When Ag3SiI2F6 [C2/m, no. 12] is calculated with r2SCAN meta-GGA, the volume is 18.4 Å³ per atom. We ran r2SCAN+rVV10 on K2CePuS4 [P2/m] and found that its volume is 27.4 Å³ per atom. We ran GFN1-xTB (tight binding) on SnGe4Si [Imm2, no. 44] and found that its volume is 25.2 Å³ per atom. When Co6SiGe2 [P-62m] is calculated with optB88-vdW, the volume is 11.5 Å³ per atom. We ran r2SCAN meta-GGA on TiTa2C3 [P4/nmm, no. 129] and found that its volume is 10.8 Å³ per atom. We ran r2SCAN meta-GGA on Ga12NbMg6 [R-3, no. 148] and found that its volume is 17.8 Å³ per atom. When TiO2(B) [C2/m, no. 12] is calculated with DFT-LDA, the volume is 11.5 Å³ per atom. Experimentally, TiO2 (P42/mnm) has a volume of 10.38 Å³/atom (diffraction). We ran r2SCAN meta-GGA on Sr4Al6PoO12 [I-43m] and found that its volume is 18.2 Å³ per atom. When Nb4Co3Ni3Ti2 [Pm] is calculated with PET-OMat-S (machine-learned potential), the volume is 13.9 Å³ per atom. When Ag2Al2SSe3 [C2] is calculated with DFT-LDA, the volume is 22.4 Å³ per atom. We ran HSE06 hybrid DFT on Ti4Ni4In2BiSb [I-4] (-1% biaxial strain in the (001) plane) and found that its volume is 17.1 Å³ per atom. When quaternary Heusler CoFeMnSi is calculated with r2SCAN meta-GGA, the volume is 10.8 Å³ per atom. When ZrTaNbWS8 [Cm] is calculated with r2SCAN+D3(BJ), the volume is 19.8 Å³ per atom. When Mo9W2Nb [Immm, no. 71] (biaxial ε∥ = -1.5%, (010) plane) is calculated with r2SCAN meta-GGA, the volume is 15.6 Å³ per atom. When EuGdP2O8 [I-4m2, no. 119] is calculated with r2SCAN meta-GGA, the volume is 12.5 Å³ per atom. When LiSbOS [Pca2_1, no. 29] is calculated with r2SCAN+rVV10, the volume is 18.5 Å³ per atom. We ran r2SCAN+U on CuSr2O3 [Immm, no. 71] and found that its volume is 14.5 Å³ per atom. Experiment gives it a volume of 14.54 Å³/atom (diffraction). When MnRbAs2O7 [P-1, no. 2] is calculated with r2SCAN+U, the volume is 14.9 Å³ per atom. When In3Al2AsSb4 [R3m] (-1.5% biaxial strain in the (0001) plane) is calculated with r2SCAN meta-GGA, the volume is 30.8 Å³ per atom. When Al3Ag4MgY2 [P-4m2, no. 115] is calculated with r2SCAN meta-GGA, the volume is 20.4 Å³ per atom. When NpY3Tl3Se8 [R-3m, no. 166] is calculated with r2SCAN+rVV10, the volume is 30.3 Å³ per atom. We ran r2SCAN+rVV10 on SnPuLi2Br8 [P-1, no. 2] and found that its volume is 30.8 Å³ per atom. We ran DFT (PBEsol) on alpha-Co [P6_3/mmc, no. 194] and found that its volume is 10.4 Å³ per atom. Experimentally, Co (P63/mmc) has a volume of 11.07 Å³/atom (diffraction). We ran DFT (PBEsol) on RuPtCoAl3 [P4mm] (-1.5% biaxial strain in the (001) plane) and found that its volume is 12.7 Å³ per atom.